{"compound": "Al3HfC3Si", "space_group": "R3m", "method": "r2SCAN+SOC", "density of states within about 0.2 eV of the Fermi level [states/eV per atom]": 0.443}
{"compound": "Co2C", "space_group": "Pnnm", "system": "-0.75% uniaxial strain along [100]", "method": "r2SCAN-L", "remark": "doubtful: the average over energy may be far from the value at the Fermi level itself, and can even change the other way", "density of states within about 0.2 eV of the Fermi level [states/eV per atom]": 0.927}
{"compound": "monteponite (cadmium(II) oxide)", "method": "WC", "density of states within about 0.2 eV of the Fermi level [states/eV per atom]": 0.238, "mean Fermi velocity [10⁵ m/s]": 2.339}
{"compound": "NbRbCsCl4Br2", "space_group": "I-4m2", "system": "uniaxial [001] strain of +3%", "method": "DFT-LDA", "density of states within about 0.2 eV of the Fermi level [states/eV per atom]": 1.177}
{"compound": "Ni3CoFe6", "space_group": "P4mm", "method": "GGA-PBEsol", "density of states within about 0.2 eV of the Fermi level [states/eV per atom]": 0.928, "largest spin moment on one atom [μB]": 2.526}
{"compound": "Cu3InSb2", "space_group": "I4/mmm", "method": "r²SCAN", "density of states within about 0.2 eV of the Fermi level [states/eV per atom]": 0.371}
{"compound": "Ni2Sc", "space_group": "Fd-3m", "system": "uniaxial [001] strain of +2%", "method": "HSE", "density of states within about 0.2 eV of the Fermi level [states/eV per atom]": 0.454}
{"compound": "rutile TaO2", "space_group": "P42/mnm", "system": "-1.2% biaxial strain in the (110) plane", "method": "r²SCAN", "density of states within about 0.2 eV of the Fermi level [states/eV per atom]": 0.340, "energy relative to the unstrained cell [meV/atom]": 7.709, "mean in-plane stress, positive in tension [GPa]": -8.668}
{"compound": "Au3BiS4", "space_group": "C2/m", "method": "DFT-LDA", "density of states within about 0.2 eV of the Fermi level [states/eV per atom]": 0.206}
{"compound": "Ca2Sn2SiP", "space_group": "P4mm", "system": "on the lattice of Ca2Sn2AsP", "method": "optB88-vdW", "density of states within about 0.2 eV of the Fermi level [states/eV per atom]": 0.418}
{"compound": "URh2Si2", "space_group": "P4/nmm", "method": "GGA-PBEsol", "density of states within about 0.2 eV of the Fermi level [states/eV per atom]": 1.702, "spin polarisation near the Fermi level [%]": 67.42, "largest spin moment on one atom [μB]": 1.228, "shear modulus (Hill average) [GPa]": 61.56, "Young's modulus (Hill average) [GPa]": 166.8, "elastic constant C11 [GPa]": 262.5, "experiment": "URh2Si2 (I4/mmm): ordered moment = 1.96 μB (for U, at 4.2 K, by neutron diffraction, on a polycrystal)"}
{"compound": "Ga2In2NAs3", "space_group": "P3m1", "method": "r²SCAN", "density of states within about 0.2 eV of the Fermi level [states/eV per atom]": 0.123}
{"compound": "ZrC2", "space_group": "P6/mmm", "method": "GGA-PBEsol", "density of states within about 0.2 eV of the Fermi level [states/eV per atom]": 0.292, "mean Fermi velocity [10⁵ m/s]": 8.600}
{"compound": "(110) Al3Rh2Ir surface", "space_group": "P4/mmm", "system": "8.4-Å-thick slab", "method": "r²SCAN", "density of states within about 0.2 eV of the Fermi level [states/eV per atom]": 0.405}
{"compound": "Ti2NbZrSi4", "space_group": "Pm", "method": "AM05", "density of states within about 0.2 eV of the Fermi level [states/eV per atom]": 0.458}
{"compound": "DyRh2Si2", "space_group": "I4/mmm", "method": "PBEsol+U+SOC", "density of states within about 0.2 eV of the Fermi level [states/eV per atom]": 0.434, "largest spin moment on one atom [μB]": 4.907, "largest orbital moment on one atom, in size [μB]": 2.296, "experiment": "ordered moment = 9.9 μB (for Dy, neutron diffraction)"}